DFT results

Au2Ga2Al in P63/mmc; r2SCAN; resistivity times mean free path along worst axis: 23.9 ×10⁻¹⁶ Ω m²
Ti₃AlCN MAX phase in P3̄m1; r2SCAN; shear modulus: 137 GPa; Young's modulus: 326 GPa; Poisson ratio: 0.19; density: 4.43 g/cm³; hydrostatic bulk modulus: 177 GPa; universal anisotropy index: 0.04; vs experiment: Ti3AlCN (312 MAX phase, P63/mmc): Poisson's ratio 0.21, density 4.5 g/cm³; Ti3AlCN (alloy, P63/mmc): Young's modulus 330 GPa (300 K, resonant ultrasound spectroscopy), bulk modulus 189 GPa (300 K, resonant ultrasound spectroscopy); Ti3AlCN (phase not stated): shear modulus 137 GPa (polycrystal, un-annealed, ultrasound)
WMoS3Se, sheet, -2% uniaxial strain in its plane, at right angles to a shortest lattice vector; HSE06 (remark: doubtful); ionization energy: 6.24 eV
InAl₂P₂N in Imm2; MN15-L (remark: doubtful); hole mass (harmonic mean over directions): 0.359 m_e